First-principles data

Within optB88-vdW, Rb4I3Br (space group Pm-3m, no. 221) is found to have a volume of 48 A^3/atom.
Fe6NiInH2 (space group Fm-3m, no. 225) was studied in r2SCAN, where its volume equals 11 A^3/atom.
SnGe (space group P-3m1, no. 164) was studied in PET-OMat-S (machine-learned potential), where its volume equals 30 A^3/atom.
Within r2SCAN, LiFe3O5 (space group P21, no. 4) is found to have a volume of 13 A^3/atom.
Ta4Rh5Sb5 (space group I-4) was studied in r2SCAN, where its volume equals 21 A^3/atom.
ThB2C (space group Pmma, no. 51) was studied in PBE, where its volume equals 12 A^3/atom.
Al2NP (space group R3m, no. 160) was studied in LDA, where its volume equals 15 A^3/atom.
NaTl-type LiGa (-2% biaxial strain in the (001) plane) was studied in PBEsol (remark: doubtful), where its volume equals 14 A^3/atom. Experimentally, unstrained LiGa (Fd-3m) has a volume of 14.54 Å³/atom (diffraction).
Within PBE, Ir3Pd (space group Pm-3m, no. 221) is found to have a volume of 15 A^3/atom.
LuAuGe (space group P63mc, no. 186) was studied in PBEsol, where its volume equals 19 A^3/atom. Experimentally, it has a volume of 19.68 Å³/atom (diffraction).
CsCd2As4 (space group I4/mmm, no. 139) was studied in r2SCAN, where its volume equals 29 A^3/atom.
Ni4SiP3 (space group Pm, no. 6) (no spin) was studied in r2SCAN, where its volume equals 12 A^3/atom.